Computed values

[r²SCAN] YFe2Ni (R-3m, #166): local magnetic moment on Fe = 2.76 Bohr magnetons
[optB88-vdW] lithium hypomanganate (Li3MnO4) (Pmn2_1, #31): maximum spin magnetic moment on a single atom = 1.572 Bohr magnetons
[r²SCAN] CaLaZn2Si2 (P-3m1): wavelength of the dip in R(λ) = 460 nm, R at the reflectance dip = 40 %
[r²SCAN] Sc2AgIn (P4/mmm, #123): bulk modulus K = 80 GPa
[r2SCAN+SOC] Sc3InAlN5 (Imm2, #44): V/N = 11 Å³ per atom
[r²SCAN] CsSb2F7 (C2/c, #15): bulk modulus K = 15 GPa
[r2SCAN+rVV10] Rb3Tl2I5 (C2/m): V/N = 46 Å³ per atom
[revTPSS] Cu2MnAl Heusler alloy: E_form = -0.1 eV/atom
[r²SCAN] Sr2Pd4Sb3As (P-4m2, #115): ε_2 at 0.5 eV excluding the intraband (Drude) term = 86, ε_2 at 0.75 eV excluding the intraband (Drude) term = 51, ε_2 at 1 eV excluding the intraband (Drude) term = 33, ε_2 at 1.25 eV excluding the intraband (Drude) term = 25, ε_2 at 1.5 eV excluding the intraband (Drude) term = 13, ε_2 at 2 eV excluding the intraband (Drude) term = 7.5
[r²SCAN] Ba2Ni2Al (C2/c, #15): real part ε_1 of the complex permittivity for 633 nm light = -3.3, ε_2 at 633 nm = 16
[r²SCAN] Ba3Cu2O6 (I4/mmm, #139): resistivity–mean free path product along the worst axis = 455 ×10⁻¹⁶ Ω m²
[r2SCAN+U and PBEsol+U] ZnW2O6 (Cc, #9): strongest IR peak position = 592 cm⁻¹, integrated molar absorption coefficient of the strongest IR band = 1908 km/mol, total IR intensity = 14780 km/mol, wavenumber of the highest-lying longitudinal polar phonon = 883 cm⁻¹
[r2SCAN+rVV10] P6/mmm TaB2(0001) with a P6/mmm YSi2(10-11) overlayer: work of separation (WoS) = 3.75 J/m^2, shortest interfacial contact distance = 2.55 Å, Φ(YSi2) − Φ(TaB2) = -0.82 eV
[r²SCAN] BaZn7O8(11-20) surface (P3m1, #156): surface energy σ = 0.3 J/m^2
[r²SCAN] AlIn3Se4 (Pm-3m, #221): V/N = 24 Å³ per atom
[r2SCAN+rVV10] AlGeSe (R-3m, #166): bulk modulus K = 38 GPa
[r²SCAN] LaPd2ZnAl (I-4m2, #119): R(450 nm) = 46 %, R(550 nm) = 58 %, R(633 nm) = 68 %, R(650 nm) = 70 %
[vdW-DF2] Cr5B3 (I4/mcm, #140): a = 5.510 Å, cell parameter along the c axis = 10.099 Å; vs lab value: a = 5.46 Å (Cr5B3 type)
[r²SCAN] CuAu5Ge (C2/c, #15): Cu 3d orbital occupancy per atom = 9.8, Cu 3d-band center vs. E_F (occupied states) = -2.91 eV, Au 5d orbital occupancy per atom = 9.7, Au 5d-band center vs. E_F (occupied states) = -4.48 eV, Ge 4s orbital occupancy per atom = 1.6, Ge 4s-band center vs. E_F (occupied states) = -9.15 eV
[LDA] Nb5B6 (Cmmm, #65): average DOS within approximately ±0.4 eV of the Fermi level = 0.289 states/eV per atom
[r2SCAN+U] Li2CuW2O8 (P-1): V/N = 11 Å³ per atom; vs lab value: volume 10.64 Å³/atom (diffraction)
[GGA-PBEsol] double perovskite Ba2YSbO6 (Fm-3m, #225): V/N = 15 Å³ per atom
[r²SCAN] amorphous tantalum zinc oxide (Ta0.67Zn0.33O2.005) (remark: a learned potential made the glass): DC dielectric constant = 17.528
[r²SCAN] Mg4CuIn3 (P4/mmm, #123): free-carrier plasma energy without interband screening = 8.34 eV, smallest eigenvalue of the unscreened plasma frequency tensor = 7.48 eV, lowest bulk plasmon energy = 11.88 eV, plasmonic quality factor −ε_1/ε_2 at 633 nm = 1.8, solar absorptivity of the opaque material = 15 %, T_lum (film thickness 10 nm) = 20 %